DFT results

Crystal; Space group; Case; Theory; Result; measured
YInO3 (yttrium indium oxide); P6_3cm; -; PBE0; "lattice parameter a 6.276 Å; length of lattice vector c 12.247 Å"; a = 6.273, c = 12.256 Å (powder X-ray diffraction)
Ru2PdNi3GeSi2; Ama2; at 6 GPa; DFT-r2SCAN; "lattice parameter a 7.383 Å; cell length b 10.02 Å; length of lattice vector c 5.869 Å; density 9.383 g/cm3; average nearest-neighbor distance 2.317 Å; minimum distance from Pd to its nearest neighbors 2.508 Å"; -